Computed values

Formula & Space group & Functional & Result & observed \\
\hline
MgZr$_{4}$Rh & P4/mmm & r²SCAN & energy above the hull (EAH) 12 meV atom⁻¹; atomisation energy per atom 5.28 eV/atom; electronic density of states at the Fermi level N(E$_{F}$) 0.70 per eV per atom; bare Sommerfeld coefficient 9.96 mJ/(mol K²); D$_{calc}$ 6.40 g cm⁻³ & - \\
Ti$_{3}$Ir & Immm & r²SCAN & energy above the hull (EAH) 5 meV atom⁻¹; atomisation energy per atom 5.90 eV/atom; electronic density of states at the Fermi level N(E$_{F}$) 0.85 per eV per atom; bare Sommerfeld coefficient 7.96 mJ/(mol K²); D$_{calc}$ 8.94 g cm⁻³; ΔE$_{f}$ with SOC -0.609 eV/atom & Ti3Ir (Pm-3n): Sommerfeld coefficient = 22.48 mJ/(mol K²) (from the heat capacity, on a polycrystal) \\
Sc$_{2}$IrGa$_{6}$ & Cmmm & r²SCAN & energy above the hull (EAH) 75 meV atom⁻¹; atomisation energy per atom 4.14 eV/atom; electronic density of states at the Fermi level N(E$_{F}$) 0.31 per eV per atom; bare Sommerfeld coefficient 6.57 mJ/(mol K²); D$_{calc}$ 7.61 g cm⁻³; ΔE$_{f}$ with SOC -0.556 eV/atom & - \\
SrPdCuSn$_{2}$ & I$\bar{4}$m2 & r²SCAN & energy above the hull (EAH) 48 meV atom⁻¹; atomisation energy per atom 3.79 eV/atom; electronic density of states at the Fermi level N(E$_{F}$) 0.45 per eV per atom; bare Sommerfeld coefficient 5.30 mJ/(mol K²); D$_{calc}$ 7.07 g cm⁻³; ΔE$_{f}$ with SOC -0.523 eV/atom & - \\